DFT results

Bi₂Ge₃O₉ (P6₃/m), C_O defect (next to 1 Ge), sublattice concentration 1/18 | hybrid DFT (HSE06) | lattice constant a 7.118 Å | lattice constant c 10.14 Å | mean distance from the doped site to its nearest neighbour 1.900 Å | change in volume per atom 2.247 %
Ba2GaGeP (P21/m) | DFT (r2SCAN) | r2SCAN gap without the coupling 0.14 eV
MnThI6 (P-31m) | r2SCAN+U+rVV10 | net magnetic moment 0.0 μB per atom
SnHgCu₂Se₄ (I-4) | DFT (LDA) | volume 24 Å³ per atom [experimental value: SnHgCu2Se4 (I-42m): volume 24.25 Å³/atom (diffraction)]
YAsO3 (R-3) | r2SCAN+rVV10 | field gradient Vzz (Y) 1.96 ×10²¹ V/m² | field gradient's asymmetry (Y) 0.00 | field gradient Vzz (As) -28.5 ×10²¹ V/m² | field gradient's asymmetry (As) 0.00 | quadrupole coupling size (As) 214 MHz | highest NQR line (As) 107 MHz
Al₁₁Y (I4₁/amd) | DFT (r2SCAN) | elastic constant (C11) 116 GPa | elastic constant (C12) 79.5 GPa | elastic constant (C13) 60.9 GPa | elastic constant (C33) 118 GPa | elastic constant (C44) 23.8 GPa | elastic constant (C66) 20.4 GPa
C₁₈H₂₆MgN₈O₁₀S₂ (P-1) | r2SCAN+rVV10 | quadrupole coupling size (S) 40.0 MHz | highest NQR line (S) 22.3 MHz
barium bismuth oxide (BaBiO₃) (R-3) | DFT (r2SCAN) | permittivity at 633 nm (ε1) 4.0 | permittivity at 633 nm (ε2) 0.04
ScSeS (P-1), holes | HSE06+SOC | Seebeck coefficient at 600 K (doping 1e+18 per cm³) 629 μV/K | Seebeck coefficient at 600 K (doping 1e+19 per cm³) 432 μV/K | Seebeck coefficient at 600 K (doping 1e+20 per cm³) 238 μV/K | Seebeck coefficient at 600 K (doping 1e+21 per cm³) 85 μV/K
Fe2Te3O12 (P21/c) | DFT (r2SCAN) (remark: not the ground state) | lowest optical phonon at the zone centre (negative if imaginary) 35.94 cm⁻¹
Ho₂Cs₃Br₉ (R-3c) | r2SCAN+rVV10 | nearest neighbours (Ho–Br) 2.68 Å | nearest neighbours (Cs–Br) 3.82 Å
strontium yttrate (SrY₂O₄) (Pnma) | a learned potential, at 300 K with vibrations, on a structure that the potential relaxed and DFT didn't | volume at 300 K with vibrations by a learned potential 14.62 Å³ per atom [experimental value: volume 14.58 Å³/atom (diffraction)]
Rh₂MnSr₂ (Immm) | r2SCAN+SOC | magnetic anisotropy constant 0.94 MJ/m³ | magnetic anisotropy energy 0.68 meV per magnetic atom
Na2Ti3O7 (P21/m), at 300 K | DFT (r2SCAN) | median speed (heat carriers) 2.8 km/s
Zn₃CdSe₂Te₂ (Pm) | hybrid DFT (HSE06) | lowest optical phonon at the zone centre (negative if imaginary) 41.96 cm⁻¹
CdZn3S3Se (Amm2), neutral Zn-on-Cd antisite, 32-atom cell, from the pure elements | r2SCAN+D3(BJ) | formation energy -0.6 eV
TiVSiGe₃ (C2) | DFT-PBEsol | lowest optical phonon at the zone centre (negative if imaginary) 110.1 cm⁻¹ | electron-phonon coupling constant λ 0.211 | electrons' mean free path at 300 K 12.30 nm
InBiTe₃ (P2₁/m) | r2SCAN+rVV10 | electrons per atom (filled shells, Bi 6s) 2.0 | band centre from the valence band top (filled shells, Bi 6s) -10.79 eV | electrons per atom (filled shells, Bi 6p) 2.5 | electrons per atom (filled shells, In 5s) 1.1 | band centre from the valence band top (filled shells, In 5s) -6.12 eV | electrons per atom (filled shells, In 5p) 1.7
CuAu-ordered copper aluminium disulphide, (112) slab | DFT (r2SCAN) | surface energy 0.6 J/m²
La3Si5 (Cmcm) | DFT (r2SCAN) | states at the Fermi level per eV per atom of its element (La 5d) 0.62 | states at the Fermi level per eV per atom of its element (La 4f) 0.17 | states at the Fermi level per eV per atom of its element (Si 3p) 0.29
InNaS₂ (R-3m) | DFT (r2SCAN) | volume 21 Å³ per atom [experimental value: volume 20.76 Å³/atom (diffraction)]
Mn₂Zn₃Si₄O₁₄ (C2/c) | hybrid DFT (HSE06) | calculated band gap 3.5 eV
AmRbTe₂ (R-3m) | hybrid DFT (HSE06) | calculated band gap 0.4 eV
FeB-type YNi (Pnma) | DFT (r2SCAN) | nearest neighbours (Ni–Ni) 2.47 Å | nearest neighbours (Y–Ni) 2.87 Å